Computed values

Crystal  Space group  System  lab value  Functional  Remark  Result
Sr2TiO4(110) deposited on hexagonal CdS(11-20)  -  -  -  r²SCAN+rVV10 with HSE06 band edges  -  valence band offset (Sr2TiO4 relative to CdS) -0.98 eV; conduction band offset (Sr2TiO4 relative to CdS) 0.36 eV
tetragonal RhNiSrGe2  I-4m2, tetragonal  -  -  DFT (r2SCAN)  -  atomic volume 18.5 Å3/atom
triclinic AlInBeTeSe3  P1, triclinic  at 3 GPa  -  PBE0  -  computed energy band gap 2.94 eV
cubic ordered InSb0.125As0.875  F-43m, cubic  (111)-oriented surface, outermost layer 4 As, subsurface In  -  r²SCAN+rVV10  -  E_vac − E_F 5.84 eV
Mg2SiO4  Fd-3m  -1.2% biaxial strain in the (001) plane  unstrained Mg2SiO4 (Fd-3m): volume = 9.36 Å³/atom (diffraction)  rigid-ion Morse (force field)  -  atomic volume 9.5 Å3/atom
monoclinic Ga2CaBa2As4  C2/m, monoclinic  -  -  r²SCAN + spin-orbit coupling  The undoped crystal's own electrons and holes change the coefficient by 10 μV/K or more up to 10¹⁸ per cm³ at 300 K, up to 10²⁰ at 600 K and up to 10²⁰ at 900 K, and the second set's often at heavier doping and lower temperature too. Those values, of which some even have their sign reversed, hang on the gap, and on giving electrons and holes the same relaxation time. r2SCAN usually makes a gap too narrow. HSE06 gives these bands a gap of 0.52 eV  undoped conductivity σ divided by scattering time τ at 300 K 0.054 ×10¹⁸ per Ω m s; undoped conductivity σ divided by scattering time τ at 600 K 1.2 ×10¹⁸ per Ω m s; undoped conductivity σ divided by scattering time τ at 900 K 4.3 ×10¹⁸ per Ω m s
monoclinic hafnium(IV) oxide  -  S_O-N_i pair  -  hybrid DFT (HSE06)  S_O–N_i(-3) may not be converged; S_O–N_i can rearrange into a lower defect; N_i(-3) can rearrange into a lower defect; the host may rearrange around N_i(-3); N_i can rearrange into a lower defect; a level of S_O–N_i may be missing  binding energy E_b for S_O^0 + N_i^3- -> (S_O–N_i)^3- (isolated defects minus complex) 0.45 eV
orthorhombic VSrO3  C222_1, orthorhombic  double counting: following, bands: r2scan, kelvin: 600, wavelength: 5000  -  r²SCAN+DMFT at 600 K with no U on the anions  -  E_g from paramagnetic DMFT optics 0.0 eV; DMFT reflectance at 5000 nm 83 %; optical absorption coefficient α at λ = 5000 nm (DMFT) 21.4 per μm; ∫σ_DMFT(ω)dω/∫σ_band(ω)dω for ħω below 0.5 eV 82 %; DMFT solar absorptance of a flat surface 74 %; DMFT luminous transmittance of a 10 nm thick metallic film 91 %